As measured, Co (P63/mmc) has an ordered moment of 1.71 μB (powder, for Co). As measured, Co (fcc + hcp) has a Poisson's ratio of 0.32 (polycrystal, cast, mixed 33% fcc and 67% hcp).
Q: What does DFT (r2SCAN) give for Co (R-3m)?
A: The elastic constant C12 is 203.5 GPa, the elastic constant C13 is 115.6 GPa, the elastic constant C33 is 405.4 GPa, the elastic constant C44 is 90.14 GPa, the largest spin moment on one atom is 1.869 μB and the Poisson's ratio (Hill average) is 0.318.